Simulation summary

BaWC2 (space group P1) was studied in r2SCAN+rVV10 (remark: the magnetic order is undecided), where its net moment equals 0.01 μB per atom.
Within DFT-r2SCAN, Ti4NiIr (space group P4/mmm) is found to have a unscreened plasma energy of free electrons of 3.93 eV, a least unscreened plasma energy over polarisations of 2.79 eV, a lowest plasmon of 14.78 eV, a sunlight absorbed by an opaque piece of 41 %, a daylight through a 10 nm film of 16 % and a width of hyperbolic range of 0.00 eV.
When LiTaO3 (R3c) is measured, the formation enthalpy is -1416 kJ/mol (rhombohedral, powder, 298 K, oxide melt solution calorimetry with thermochemical cycle). Within DFT-r2SCAN, ferroelectric LiTaO3 (space group R3c) is found to have an energy of formation of -2.95 eV per atom.
amorphous Si62B38 oxynitride with 62% N was studied in r2SCAN+rVV10 (remark: a learned potential made the glass), where its harmonic heat capacity (100 K) equals 0.208 J/(g K), its harmonic heat capacity (150 K) equals 0.365 J/(g K), its harmonic heat capacity (200 K) equals 0.510 J/(g K), its harmonic heat capacity (250 K) equals 0.639 J/(g K), its harmonic heat capacity (300 K) equals 0.751 J/(g K) and its harmonic heat capacity (400 K) equals 0.927 J/(g K).
Within HSEsol, Rh2SrB2N (space group I4/mmm, No. 139) is found to have a lowest optical phonon at the zone centre (negative if imaginary) of 129.2 cm⁻¹.
Within r2SCAN+U+rVV10, MnTlNaBr4 (space group P21/m, No. 11) is found to have a volume of 30.9 Å³ per atom.
Within DFT-r2SCAN, Mo3TiK2O12 (space group R-3m, No. 166) is found to have an electron density of states mass of 5.3 m_e, an effective density of conduction states at 300 K of 3e+20 per cm³, a distance to the next conduction band of 0.00 eV, a hole mass of 2.0 m_e, a hole density of states mass of 7.0 m_e and an effective density of valence states at 300 K of 4.7e+20 per cm³.
manganese disilicide (space group P4/mmm, No. 123) was studied in DFT-r2SCAN, where its interband ε2 (0.5 eV) equals 2.9, its interband ε2 (0.75 eV) equals 17, its interband ε2 (1 eV) equals 14, its interband ε2 (1.25 eV) equals 10, its interband ε2 (1.5 eV) equals 9.0 and its interband ε2 (2 eV) equals 16.
Within DFT-PBEsol, La2MgGeO6 (space group R-3, No. 148) (uniaxially strained by +3% along [11-20], zero transverse strain) is found to have a lowest optical phonon at the zone centre (negative if imaginary) of 46.55 cm⁻¹, a mean electronic relative permittivity of 4.779 and a long-wavelength refractive index (mean over directions) of 2.186.
The (1 0 0) surface plane of Al2Fe3Mn4 (space group P-1, No. 2) was studied in DFT-r2SCAN, where its work function equals 4.21 eV.
Rh3Mn2Ge (space group P63/mmc, No. 194) was studied in DFT-HSE06 (remark: not the ground state), where its calculated band gap equals 0.00 eV.
Within r2SCAN+rVV10, Ca2Si3O8 (space group C2/m, No. 12) is found to have a volume of 10.3 Å³ per atom.